Q: What does the RPA on formation and cohesion (on r2SCAN's orbitals) give for B2 CaTe?
A: The RPA formation energy is -1.53 eV/atom and the atomisation energy per atom within the random phase approximation (RPA) is 3.42 eV/atom.
Experimentally, CaTe (Fm-3m) has a formation enthalpy of -63 kcal/mol and a cohesive energy of 662 kJ/mol (heats of formation).

Task: estimate the the RPA on formation and cohesion (on r2SCAN's orbitals) result for Sc2IrIn8 [P4/mmm] (remark: from fcc In).
Answer: RPA formation energy -0.33 eV/atom

Q: What does the RPA on formation and cohesion (on r2SCAN's orbitals) give for monoclinic Cu2SnS3 (remark: from white Sn)?
A: The RPA formation energy is -0.44 eV/atom.
As measured, Cu2SnS3 (Cc) has a formation enthalpy of -264 kJ/mol (from its formation enthalpy from sulphides).

Task: estimate the the RPA on formation and cohesion (on r2SCAN's orbitals) result for RbIrF6 [R-3m].
Answer: RPA formation energy -1.91 eV/atom